DFT results

| Compound | Space group | Case | experiment | Theory | Remark | Result |
|---|---|---|---|---|---|---|
| Y5Zn2Bi | No. 140 | - | - | DFT (r2SCAN) | - | Bi quadrupolar coupling constant C_Q (absolute value) 172 MHz; highest Bi NQR frequency 28.7 MHz |
| Hg2TeBr3 | No. 14 | - | - | r2SCAN+rVV10 | - | minimum mercury–bromine bond distance d_min 2.58 angstrom; minimum mercury–tellurium bond distance d_min 2.69 angstrom |
| Sb6Se2Te7 | Cm | sheet, 1 layer | - | rVV10 | doubtful | surface ionisation energy 5.2 eV |
| Cu2CdSnSe2S2 | No. 42 | antimony replacing tin | - | r2SCAN with HSE06 band edges | - | ε(+1/0) − E_v 0.65 eV; E_c − ε(+1/0) 0.21 eV |
| C14H10Cl2O2 | No. 2 | - | - | r2SCAN+rVV10 | - | electron band mass 3.70 mₑ |
| Cs3BrCl2 | No. 63 | - | - | DFT-PBEsol | - | mean atomic volume 43 Å3/atom |
| Fe3Cm(BO3)4 | No. 155 | - | - | hybrid DFT (HSE06) | - | calculated band gap 3.7 eV |
| Ag2SiTeSe2 | No. 36 | - | - | SevenNet-0+D3(BJ) (machine-learned potential) | doubtful: it relaxed to a cell whose proportions differ from the given one's by over 8% | mean atomic volume 26 Å3/atom |
| Al6Ge5 | R-3c | holes | - | r2SCAN with spin–orbit coupling | The undoped crystal's own electrons and holes change the coefficient by 10 μV/K or more up to 10¹⁸ per cm³ at 600 K and up to 10¹⁹ at 900 K, and the second set's often at heavier doping and lower temperature too. Those values, of which some even have their sign reversed, hang on the gap, and on giving electrons and holes the same relaxation time. r2SCAN usually makes a gap too narrow. HSE06 gives these bands a gap of 0.78 eV | largest ratio of power factor to scattering time at room temperature with a thermopower of at least 100 μV/K in magnitude 5.6 ×10¹⁰ W/(m K² s) |
| I-42d ZnCN2(110) on Fd-3m Si(111) | - | - | - | r2SCAN+rVV10 | - | shortest interfacial contact distance 1.84 angstrom |
| PdCu14Si | No. 38 | - | - | DFT (r2SCAN) | - | formation energy per atom 0.0 eV atom⁻¹ |
| Zn3Sn2O7 | No. 36 | - | - | DFT (r2SCAN) | signs depend on the cell's orientation | SHG coefficient d33 -2.06 pm/V; SHG coefficient d32 1.16 pm/V; SHG coefficient d31 1.08 pm/V |
| MoBr3 (molybdenum tribromide) | No. 193 | at 600 K | - | r2SCAN+U+rVV10 | - | frequency at 50% cumulative lattice thermal conductivity for 100 nm grains 49 cm⁻¹; frequency at 90% cumulative lattice thermal conductivity for 100 nm grains 212 cm⁻¹ |
| AgBi2SbS6 | No. 146 | - | - | r2SCAN+rVV10 | - | silver 4d occupation number per atom 9.8; occupied Ag 4d band center relative to the valence band maximum -3.20 eV; bismuth 6s occupation number per atom 2.0; occupied Bi 6s band center relative to the valence band maximum -10.11 eV; bismuth 6p occupation number per atom 2.1; antimony 5s occupation number per atom 1.4 |
| C14H14CdCl2N2O4 | No. 2 | - | - | r2SCAN+rVV10 | - | elastic modulus c11 21.5 GPa; elastic modulus c12 10.7 GPa; elastic modulus c13 14.0 GPa; elastic modulus c22 25.9 GPa; elastic modulus c23 24.1 GPa; elastic modulus c33 54.2 GPa |
| CrB-type ThPt | - | - | - | DFT (r2SCAN) | - | ρ_a(300 K) 14 micro-ohm cm; b-axis resistivity at room temperature 17 micro-ohm cm; c-axis resistivity at room temperature 14 micro-ohm cm |
| HfZrSe2Te2 | No. 164 | -1% biaxial strain in the (0001) plane | - | optB88-vdW | - | mean atomic volume 28 Å3/atom |
| tellurium-I | - | - | C11 33 GPa, C12 9 GPa (single crystal, 293 K, ultrasonic), C13 25 GPa (trigonal, single crystal), C33 72.2 GPa (trigonal, single crystal), C44 32.7 GPa (single crystal) | r2SCAN+rVV10 | - | elastic modulus c11 33.6 GPa; elastic modulus c12 9.2 GPa; elastic modulus c13 24.2 GPa; elastic modulus c33 72.3 GPa; elastic modulus c44 32.6 GPa; elastic modulus c14 12.7 GPa |
| NiAuSi2 | No. 164 | - | - | DFT (r2SCAN) | - | density of states at the Fermi level with spin-orbit coupling 0.36 per eV per atom |
| TiGe2 (titanium digermanide) | No. 139 | on the lattice of WGe2 | - | DFT (r2SCAN) | - | DOS near E_F (about ±0.2 eV) 0.801 states/eV per atom; Fermi velocity averaged over the Fermi surface 4.748 10⁵ m/s |
| Ti2TaZn | No. 123 | - | - | DFT (r2SCAN) | - | formation energy per atom -0.1 eV atom⁻¹ |
| cubic rubidium lead fluoride | - | hole carriers | - | r2SCAN with spin–orbit coupling | - | Seebeck coefficient S at T = 600 K and doping concentration 1e+18 cm⁻³ 447 uV/K; Seebeck coefficient S at T = 600 K and doping concentration 1e+19 cm⁻³ 254 uV/K; Seebeck coefficient S at T = 600 K and doping concentration 1e+20 cm⁻³ 96 uV/K |
| Ca6As3O2 | No. 139 | - | - | DFT (r2SCAN) | - | density of states at the Fermi energy 0.43 per eV per atom |
| Ni3Cu | No. 187 | - | - | DFT (r2SCAN) | - | nickel 3d occupation number per atom 8.8; centre of gravity of the occupied Ni 3d states with respect to the Fermi energy -2.23 eV; copper 3d occupation number per atom 9.8; centre of gravity of the occupied Cu 3d states with respect to the Fermi energy -2.93 eV |
| Y2Cu3Ga5 | No. 115 | - | - | DFT (r2SCAN) | - | hyperbolic window width 0.00 eV; mean imaginary part of the interband dielectric function from 800 to 2500 nm 26 |
| MgHg3Te4 | Pmn21 | - | - | r2SCAN+rVV10 | - | electric field gradient V_zz at Mg 0.024 ×10²¹ V/m²; EFG asymmetry (Mg) 0.00; Mg quadrupolar coupling constant C_Q (absolute value) 0.117 MHz; highest Mg NQR frequency 0.035 MHz |
| InSbSe | No. 8 | hydrogen interstitial defect, in the growth that favours it most | - | r2SCAN+rVV10 with HSE06 band edges | - | formation energy at the VBM for charge state +1 0.72 eV; formation energy at the VBM for charge state -1 2.65 eV |
| BaMg4Ag2 | No. 136 | - | - | DFT (r2SCAN) | - | formation energy per atom -0.2 eV atom⁻¹ |
| CaB6 (calcium hexaboride) | No. 221 | - | - | r2SCAN with spin–orbit coupling | The undoped crystal's own electrons and holes change the coefficient by 10 μV/K or more up to 10²⁰ per cm³ at 300 K, up to 10²⁰ at 600 K and up to 10²⁰ at 900 K, and the second set's often at heavier doping and lower temperature too. Those values hang on the overlap, and on giving electrons and holes the same relaxation time. r2SCAN can close a real gap. HSE06 gives these bands a gap of 0.37 eV | intrinsic carrier conc. (T = 300 K) 2.7e+19 cm⁻³; intrinsic carrier conc. (T = 600 K) 5.6e+19 cm⁻³; intrinsic carrier conc. (T = 900 K) 9.6e+19 cm⁻³ |
| IrSe2 (iridium diselenide) | No. 12 | 193Ir Mössbauer spectrum | - | DFT (r2SCAN) | - | mean IS (vs. metallic Ir) -0.64 mm/s |
| CaHfGeO5 | No. 15 | - | - | HSE06+BSE | - | index of refraction at 589 nm (excitons included) 1.977 |
| AgAuSn2 | No. 160 | 119Sn Mössbauer spectrum | - | DFT (r2SCAN) | - | average isomer shift relative to CaSnO3 or SnO2 2.37 mm/s |